DFT results

r2SCAN predicts that NbAsS in Immm (+3% uniaxial strain along [001], other dimensions held) has an average DOS within approximately ±0.2 eV of the Fermi level of 0.779 states/eV per atom, a strain energy of 10.56 meV atom⁻¹ and an applied uniaxial stress (σ > 0 for tension) of 6.282 GPa.

r2SCAN gives the Sr-Ag-Sn compound SrAg2Sn2 in I4/mmm, No. 139 an average volume per atom of 25.8 Å^3/atom. In the lab, SrAg2Sn2 (I4/mmm) shows a volume of 25.58 Å³/atom (diffraction).

r2SCAN+rVV10 gives ZnCoS2 (zinc cobalt sulfide) in R3m, No. 160 a density ρ of 4.20 g/cm³, an E_hull (compound itself excluded from the hull) of 23 meV atom⁻¹ and a crystal binding energy relative to isolated atoms of 3.92 eV atom⁻¹.

r2SCAN predicts that LaAgHg in P-6m2 has a calculated E_gap of 0.00 eV.

r2SCAN+rVV10 predicts that NaAgGaAlO4 in Pc, No. 7 has an interband spacing to the next-higher band at the electron band edge of 3.86 eV, a minimum splitting between the top two valence bands near the VBM of 0.01 eV, a lowest hole effective mass in any crystal direction of 0.99 m0, a largest principal effective mass of holes of 8.61 m0, an energy separation between the VBM and the opposite-spin valence band edge of 0.00 eV and an energy separation to the next band at the valence band maximum of 0.12 eV.

BLYP gives eta-TiNi3 in P6_3/mmc, No. 194 a bulk modulus B of 171 GPa.

r2SCAN predicts that LaPt2O4 (lanthanum platinum oxide) in P4_2/mmc, No. 131 has an average volume per atom of 14.5 Å^3/atom.

HSE06 predicts that ordered Mg0.5Zn0.5Se in R-3m, No. 166 (+2% biaxial strain in the (0001) plane, other dimensions held) has a calculated direct band gap of 1.488 eV.